Nb$_{2}$Se$_{3}$ in P2$_{1}$/m was studied in DFT (r2SCAN), where its volume equals 21 Å³/atom. Experiment gives it a volume of 20.02 Å³/atom (diffraction).

Cu15Ta3Nb2S20 in P-42m was studied in r2SCAN shifted to the HSE06 gap, where its onset of direct absorption at 1 per μm equals 3.14 eV, its calculated onset above band gap equals 0.45 eV, its onset of direct absorption at 10 per μm equals 3.39 eV, its direct absorption at 589 nm equals 0.00 per μm and its efficiency of an ideal solar cell 0.5 μm thick by direct absorption equals 2.8 %.